DFT results

* Sr3AlO (Pm-3m): r²SCAN+rVV10 bulk elastic modulus 45 GPa
* rhombohedral V₂CAl (R3̄m, No. 166): DFT-PBEsol bulk elastic modulus 175 GPa; vs lab value: V2CAl (P63/mmc): bulk modulus 152 GPa (polycrystal, ultrasonic speeds of sound)
* zinc-blende AlAs (F-43m): DFT-r2SCAN bulk elastic modulus 76 GPa; vs lab value: bulk modulus 77.2 GPa
* Sc2Bi (P4/nmm): r²SCAN+rVV10 bulk elastic modulus 71 GPa
* tetragonal Gd₂CoAl₄Pb₂ (I4/mmm, No. 139): MACE-MPA-0 (machine-learned potential) bulk elastic modulus 76 GPa
* orthorhombic Ba₃AlS₄Br (Pnma, No. 62): r²SCAN+rVV10 bulk elastic modulus 45 GPa
* orthorhombic Ni₅ZnAl₂ (Cmmm, No. 65): DFT-r2SCAN bulk elastic modulus 188 GPa
* tetragonal Ta₂WCu (P4/nmm, No. 129): DFT-r2SCAN bulk elastic modulus 222 GPa
* orthorhombic Ti₂NbSn (Cmcm, No. 63): DFT-r2SCAN bulk elastic modulus 137 GPa
* tetragonal Cu₂BeO₄ (I4₁/amd, No. 141): r²SCAN+U bulk elastic modulus 122 GPa
* tetragonal Ca₂YIn (P4mm, No. 99): DFT-r2SCAN bulk elastic modulus 29 GPa
* trigonal ordered Ba₀.₅Sr₀.₅AuAs (P3̄m1, No. 164), superlattice, 1/1 stacking: AM05 bulk elastic modulus 60 GPa
* monoclinic Sr₃WO₆ (P2₁/c, No. 14): DFT-r2SCAN bulk elastic modulus 117 GPa
* hexagonal Pa₂IrAl₃ (P6₃/mmc, No. 194): DFT-r2SCAN bulk elastic modulus 133 GPa
* tetragonal ScRu₂IrC (P4/mmm, No. 123): DFT-r2SCAN bulk elastic modulus 263 GPa
* trigonal LiSrMoF₆ (P312, No. 149): r²SCAN+U bulk elastic modulus 58 GPa
* Mg5Rh3 (I4/mmm): r²SCAN+rVV10 bulk elastic modulus 100 GPa
* tetragonal BeCdSn₂As₄ (I4̄2m, No. 121): r²SCAN+rVV10 bulk elastic modulus 64 GPa
* hexagonal HoNiIn (P6̄2m, No. 189): DFT-r2SCAN bulk elastic modulus 96 GPa
* titanite-type NaTiO(PO₄): DFT-r2SCAN bulk elastic modulus 97 GPa
* rhombohedral BiMg₂InO₆ (R3, No. 146): DFT-r2SCAN bulk elastic modulus 147 GPa
* hexagonal CaZnGa (P6₃/mmc, No. 194): HSEsol bulk elastic modulus 49 GPa
* monoclinic MgTi₄S₈ (C2/m, No. 12): DFT-r2SCAN bulk elastic modulus 56 GPa
* tetragonal CsCuC₂ (P4/mmm, No. 123): DFT-PBEsol bulk elastic modulus 30 GPa
* cubic AgAl₇ (Fm3̄m, No. 225): EAM (force field) bulk elastic modulus 88 GPa
* tetragonal CuAl₃P₂Se₂ (P4̄m2, No. 115): DFT-r2SCAN bulk elastic modulus 81 GPa
* tetragonal Li₂B₄O₇ (I4₁cd, No. 110): AM05, Reuss's bound, as under hydrostatic pressure bulk elastic modulus 33 GPa
* monoclinic Si₃B₁₀C (Cm, No. 8): DFT-r2SCAN bulk elastic modulus 184 GPa
* orthorhombic BaAl₂Te₄ (Cccm, No. 66): r²SCAN+rVV10 bulk elastic modulus 26 GPa
* Cs2Mg2Si2O7 (P-31m): PET-OMAD-S (machine-learned potential) bulk elastic modulus 108 GPa
* MoO3 (P4/nmm): DFT-r2SCAN bulk elastic modulus 107 GPa
* TiCuAu4 (Pmmm): DFT-r2SCAN bulk elastic modulus 153 GPa